Dy5Tl3 (I4/mcm) was studied in r²SCAN, where its small-sphere absorption in water over the 400–700 nm range equals 21 μm²/μm³ and its small-sphere absorption in water over the 700–1350 nm range equals 5.8 μm²/μm³. Interstitial Ga in monoclinic CaGa2O4 (in the growth regime where the defect forms most readily) was studied in r2SCAN with HSE06 band edges (remark: further charges may be stable), where its formation energy at the VBM for charge state +3 equals -7.27 eV, its formation energy at the VBM for charge state +2 equals -4.12 eV and its formation energy at the VBM for charge state +1 equals -1.37 eV. Within r²SCAN, PdSbTe (P213) is found to have an average net Bader charge per Pd atom of -0.33 e, an average net Bader charge per Sb atom of 0.47 e and an average net Bader charge per Te atom of -0.14 e. Within ensemble Monte Carlo (on r2SCAN's valleys corrected by HSE06, with an input set by hand), BaYCuSe3 (Cmcm) (bands: hse06, direction: fastest, kelvin: 300, field: 100, length: 50, mass: 0.4) (remark: with an input chosen by hand) is found to have a transient electron drift velocity averaged over the initial 50 nm at 100 kV/cm of 0.50 10⁷ cm/s and an electron mobility parallel to the electric field (Monte Carlo) of 53 cm² V⁻¹ s⁻¹. Within HSE06, amorphous Si50Mg28Sc22 oxynitride with 17% N (remark: a learned potential made the glass) is found to have a calculated bandgap with tail states of 4.330 eV. MgPd6In5 (Cmmm) was studied in r²SCAN, where its elastic tensor component C44 equals 62.7 GPa, its elastic tensor component C55 equals 61.5 GPa and its elastic tensor component C66 equals 16.8 GPa. Within r²SCAN, Li-exchanged natrolite (Li2Al2Si3O10·2H2O) is found to have an elastic tensor component C11 of 52.0 GPa, an elastic tensor component C12 of 35.9 GPa, an elastic tensor component C13 of 26.1 GPa, an elastic tensor component C22 of 78.9 GPa, an elastic tensor component C23 of 22.8 GPa and an elastic tensor component C33 of 101 GPa. Pd-site Cd in MnP-type PdSi (site fraction 1/16) was studied in PBEsol, where its energy of substitution equals 2.77 eV. TiNiIrZn (I-4m2) was studied in r²SCAN, where its critical temperature T_c (Coulomb pseudopotential μ* = 0.10) equals 0.00 K and its critical temperature T_c (Coulomb pseudopotential μ* = 0.16) equals 0.00 K. CsYO2 (P63/mmc) was studied in HSE06, where its calculated lowest direct bandgap equals 4.50 eV and its calculated SOC-corrected band gap equals 4.21 eV. Within r²SCAN, YSiF7 (P21) is found to have a Fröhlich α (electrons) of 13.3, a Frohlich coupling strength for holes of 19.0 and an effective LO phonon energy ħω_LO of 62 meV. Within r2SCAN+rVV10, Mg(HSeO3)2·4H2O (C2/c) is found to have an elastic tensor component C11 of 49.9 GPa, an elastic tensor component C12 of 20.3 GPa, an elastic tensor component C13 of 31.7 GPa, an elastic tensor component C22 of 39.4 GPa, an elastic tensor component C23 of 20.2 GPa and an elastic tensor component C33 of 82.3 GPa. Within r²SCAN, MgCuIn (P-62m) is found to have a copper 3d density of states at the Fermi energy per eV per copper atom of 0.058, an indium 5s density of states at the Fermi energy per eV per indium atom of 0.075 and an indium 5p density of states at the Fermi energy per eV per indium atom of 0.43. Within SCAN+rVV10, Mg2SiS4 (P-3m1) (+2% [11-20] uniaxial strain) is found to have an electron band mass of 0.33 mₑ. Within r²SCAN, RbLiI2 (Immm) is found to have a maximum zone-centre phonon frequency ω_max of the modelled cell of 323.7 1/cm. M′-type NdTaO4 (start: r²SCAN) was studied in GW (G0W0 from r2SCAN) (remark: 4f levels left out), where its calculated band-gap energy equals 6.18 eV. KCa(NH2)3 (P21/c) was studied in r²SCAN, where its frequency of the most intense IR-active phonon equals 246 1/cm, its absolute infrared intensity of the most intense band equals 484 km/mol, its sum of IR intensities equals 2475 km/mol and its maximum polar-mode LO frequency ω_LO equals 3481 1/cm. Within r²SCAN, a (100)-oriented surface of Rh4Ni3Ge (I4/mmm) (film thickness 9.5 Å) (remark: doubtful) is found to have a work function Φ of 4.89 eV. Within r²SCAN, Ru3Co2 (I4/mmm) (+1.2% [001] uniaxial strain) (remark: doubtful: it relaxed to a cell whose proportions differ from the given one's by over 8%) is found to have a magnetization M of 1.03 μB/atom. Ta3CoAl2C (Fd-3m) was studied in r²SCAN, where its magnitude of the Co quadrupole coupling constant equals 55.9 MHz, its position of the highest-frequency peak in the cobalt NQR spectrum equals 12.0 MHz, its electric field gradient V_zz at Al equals 0.40 ×10²¹ V/m², its Al-site field-gradient asymmetry parameter equals 0.00, its magnitude of the Al quadrupole coupling constant equals 1.44 MHz and its position of the highest-frequency peak in the aluminum NQR spectrum equals 0.431 MHz. Pd3Pb (Pm-3m) was studied in r²SCAN, where its lattice constant a equals 4.075 angstrom. In experiments on it, a = 4.031 Å (296 K, powder XRD). Within r²SCAN, a (01-12)-oriented surface of Te15SeO48 (R-3) (remark: may be polar) is found to have an E_surf of 1.42 J/m². ZnSn2Sb (I-42d) was studied in r2SCAN+rVV10, where its modulus of elasticity in shear equals 5 GPa and its elastic modulus (E) equals 16 GPa. tetragonal NbAs(103)/rhombohedral Sb(0001) was studied in r2SCAN+rVV10, where its W_sep equals 0.716 J/m², its closest atomic contact across the interface equals 2.77 angstrom and its contact potential difference Φ(NbAs) − Φ(Sb) equals 0.662 eV.